- Sc2FeSi2 in Immm: DFT-r2SCAN distance to the convex hull 50 meV atom⁻¹, atomization energy per atom 5.08 eV atom⁻¹, density of states at the Fermi level 0.47 per eV per atom, γ_bare 5.50 mJ/(mol K²), crystallographic density Dx 4.11 g/cm3
- perovskite gadolinium nickelate (GdNiO3) in Pnma, no. 62: PBEsol+DMFT γ 12.805 mJ/(mol K²)
- tetragonal Sr₂Sn₂Bi in P4/mbm, no. 127: r2SCAN+rVV10 distance to the convex hull 57 meV atom⁻¹, atomization energy per atom 3.40 eV atom⁻¹, density of states at the Fermi level 0.26 per eV per atom, γ_bare 3.10 mJ/(mol K²), crystallographic density Dx 6.24 g/cm3, formation enthalpy with spin-orbit coupling -0.725 eV atom⁻¹
- cubic ZrRh₃ in Pm3̄m, no. 221, with the lattice vectors of TiRh₃: PBEsol+DMFT γ 7.812 mJ/(mol K²)
- Y4ScRu5 in P4/mmm: DFT-r2SCAN distance to the convex hull 46 meV atom⁻¹, atomization energy per atom 5.52 eV atom⁻¹, density of states at the Fermi level 0.69 per eV per atom, γ_bare 16.2 mJ/(mol K²), crystallographic density Dx 7.98 g/cm3
- monoclinic ordered BaI₁.₅Br₀.₅ in C2/m, no. 12: r2SCAN+rVV10 heat capacity at constant volume (50 K) 51.3 J/(mol K), heat capacity at constant volume (100 K) 67.2 J/(mol K), heat capacity at constant volume (200 K) 72.9 J/(mol K), heat capacity at constant volume (298 K) 73.8 J/(mol K), heat capacity at constant volume (600 K) 74.7 J/(mol K), heat capacity at constant volume (1000 K) 74.7 J/(mol K)
- CeSbS in P4/nmm: r2SCAN+rVV10 distance to the convex hull 0.0 meV atom⁻¹, atomization energy per atom 5.14 eV atom⁻¹, density of states at the Fermi level 0.14 per eV per atom, γ_bare 0.96 mJ/(mol K²), crystallographic density Dx 6.39 g/cm3, formation enthalpy with spin-orbit coupling -1.734 eV atom⁻¹
- Sc4SbAs2Se in P2/m: DFT-r2SCAN distance to the convex hull 22 meV atom⁻¹, atomization energy per atom 4.92 eV atom⁻¹, density of states at the Fermi level 0.27 per eV per atom, γ_bare 5.12 mJ/(mol K²), crystallographic density Dx 5.07 g/cm3, formation enthalpy with spin-orbit coupling -1.552 eV atom⁻¹
- HfCoGa in P-62m: DFT-r2SCAN distance to the convex hull 0.0 meV atom⁻¹, atomization energy per atom 5.16 eV atom⁻¹, density of states at the Fermi level 0.58 per eV per atom, γ_bare 4.11 mJ/(mol K²), crystallographic density Dx 11.27 g/cm3, formation enthalpy with spin-orbit coupling -0.517 eV atom⁻¹
- NbS2 in R-3m: PBEsol+DMFT γ 5.319 mJ/(mol K²) [lab value: NbS2 (phase not stated): Sommerfeld coefficient = 10.71 mJ/(mol K²)]
- Ba2SiO2S2 in P21/m: DFT-r2SCAN heat capacity at constant volume (50 K) 45.5 J/(mol K), heat capacity at constant volume (100 K) 88.2 J/(mol K), heat capacity at constant volume (200 K) 127.4 J/(mol K), heat capacity at constant volume (298 K) 144.9 J/(mol K), heat capacity at constant volume (600 K) 164.5 J/(mol K), heat capacity at constant volume (1000 K) 170.8 J/(mol K)
- hexagonal Ti₃Bi in P6₃/mmc, no. 194: PBEsol+DMFT γ 23.420 mJ/(mol K²)
- LaY3Ag4 in P4/mmm: DFT-r2SCAN distance to the convex hull 14 meV atom⁻¹, atomization energy per atom 3.77 eV atom⁻¹, density of states at the Fermi level 0.65 per eV per atom, γ_bare 12.16 mJ/(mol K²), crystallographic density Dx 7.00 g/cm3
- rhombohedral V₅Ga₂C₃ in R3̄m, no. 166: DFT-r2SCAN distance to the convex hull 0.0 meV atom⁻¹, atomization energy per atom 5.78 eV atom⁻¹, density of states at the Fermi level 0.51 per eV per atom, γ_bare 12.0 mJ/(mol K²), crystallographic density Dx 6.38 g/cm3
- tetragonal BaCoSn₃ in I4mm, no. 107: DFT-r2SCAN distance to the convex hull 85 meV atom⁻¹, atomization energy per atom 3.64 eV atom⁻¹, density of states at the Fermi level 0.43 per eV per atom, γ_bare 5.00 mJ/(mol K²), crystallographic density Dx 7.21 g/cm3, formation enthalpy with spin-orbit coupling -0.334 eV atom⁻¹
- W in Im-3m: DFT-r2SCAN λe-ph 0.26, Tc 0.00 K, Tc^aniso 0.00 K, phonon-enhanced Sommerfeld coefficient 1.1 mJ/(K² mol of formula units), density of states at the Fermi level for both spins 0.37 per eV per atom, Drude plasma frequency 7.5 eV [lab value: electron–phonon coupling constant = 0.28 (by McMillan's formula), superconducting temperature = 0.015 K (bcc), Sommerfeld coefficient = 0.9 mJ/(mol K²) (bcc), plasma energy = 7 eV (infrared surface-wave interferometry)]